Q: What does r2SCAN give for Cr5As4 (I4/m, #87)?
A: The volume is 16.8 Å³/atom.

Q: What does LDA give for elpasolite-type Cs2NaAlF6?
A: The volume is 14.8 Å³/atom.
In experiments on Cs2NaAlF6 (R-3m), the volume is 16.42 Å³/atom (diffraction).

Task: estimate the PBEsol result for Ti3Se5 (C2/c, #15).
Answer: volume 19.8 Å³/atom

Task: estimate the r2SCAN result for Ag2Zn4Al3 (P3m1, #156).
Answer: volume 15.8 Å³/atom

Task: estimate the r²SCAN+rVV10 result for CdAt2 (R-3m).
Answer: volume 38.7 Å³/atom

Q: What does PBEsol give for La2AlSi (Amm2, #38)?
A: The volume is 26.3 Å³/atom.

Q: What does MACE-MPA-0 (machine-learned potential) give for Sr3Sc2O5Se (P4/mmm, #123)?
A: The volume is 16.9 Å³/atom.

Task: estimate the r²SCAN-L result for AgCu2Ga (P4/mmm, #123).
Answer: volume 14.0 Å³/atom

Task: estimate the r2SCAN result for ZrPdP (P-62m).
Answer: volume 16.0 Å³/atom

Q: What does r2SCAN give for CoNi (P-3m1)?
A: The volume is 10.6 Å³/atom.

Q: What does HSE06 give for ScNb2Mn3 (P4/mmm, #123)?
A: The volume is 18.4 Å³/atom.

Q: What does PET-OMat-S (machine-learned potential) give for MgCd3S2Se2 (R3m)?
A: The volume is 27.2 Å³/atom.

Q: What does r2SCAN give for Ta2Nb3W (R-3m, #166)?
A: The volume is 18.2 Å³/atom.

Q: What does r2SCAN give for Sc3Pt3CuGe2 (P-62m, #189)?
A: The volume is 16.6 Å³/atom.

Task: estimate the r²SCAN+rVV10 result for Sn2PtWS3Se5 (Pm, #6) (remark: doubtful: it relaxed to a cell whose proportions differ from the given one's by over 8%).
Answer: volume 23.5 Å³/atom

Task: estimate the PBEsol result for LaIr2Al2 (P4/nmm).
Answer: volume 18.5 Å³/atom

Task: estimate the r2SCAN result for Sm2RuSi (Amm2, #38).
Answer: volume 23.0 Å³/atom

Q: What does SevenNet-l3i5 (machine-learned potential) give for VPt2Al4 (R-3m, #166) (remark: not the ground state)?
A: The volume is 15.5 Å³/atom.

Q: What does r2SCAN give for barium acetylide (C2/m, #12)?
A: The volume is 23.4 Å³/atom.

Task: estimate the PBEsol result for Al2Si2O7 (C2/m, #12).
Answer: volume 9.8 Å³/atom

Task: estimate the r2SCAN result for Y2CrGaC (P4/mmm, #123).
Answer: volume 19.3 Å³/atom

Task: estimate the r²SCAN+rVV10 result for ordered CsW1.5Mo1.5Se1.5S1.5 (P-6, #174).
Answer: volume 24.5 Å³/atom

Q: What does MACE-MPA-0 (machine-learned potential) give for YbGaO3 (Pnma)?
A: The volume is 11.3 Å³/atom.

Task: estimate the PET-MAD-S 1.6 (machine-learned potential) result for Cd2Hg2STe3 (P3m1).
Answer: volume 32.9 Å³/atom

Task: estimate the PBEsol result for YTaN2O (P4mm, #99) (remark: doubtful: it relaxed to a cell whose proportions differ from the given one's by over 8%).
Answer: volume 13.3 Å³/atom

Q: What does r2SCAN give for Mg3CuAl3Si2 (P-62m)?
A: The volume is 16.8 Å³/atom.

Q: What does B3LYP give for triclinic CuWO4 (P-1)?
A: The volume is 11.9 Å³/atom.
Measurements on it find a volume of 11.10 Å³/atom (diffraction).

Task: estimate the r²SCAN+rVV10 result for Bi2Sn3Te6 (R3m, #160).
Answer: volume 33.6 Å³/atom

Q: What does r²SCAN+rVV10 give for spinel Y2CdS4 (Fd-3m, #227)?
A: The volume is 25.1 Å³/atom.

Task: estimate the PBEsol result for Cs2Cd2SPo2 (C2/m, #12) (uniaxially strained by +2% along [001]).
Answer: volume 38.3 Å³/atom

Task: estimate the MACE-MPA-0+D3(BJ) (machine-learned potential) result for CuH4WNS4 (I-4, #82).
Answer: volume 16.0 Å³/atom

Task: estimate the optB86b-vdW result for ordered Zr0.5Hf0.5GeSb (P4mm, #99).
Answer: volume 21.0 Å³/atom